| formula | conventional cell volume [Å³], lab-measured |
|---|---|
| LiAg (β, CsCl type, Pm-3m, Z = 1, 298 K) | 31.86 |
| UAs2 (P4/nmm, Z = 2) | 127.7 |
| La5Zn2Sn (I4/mcm, Z = 4, 293 K, diffraction) | 994.1 |
| UH14C3S2N2O11 (P-1, 66 atoms per cell, 150 K, diffraction) | 604.3 |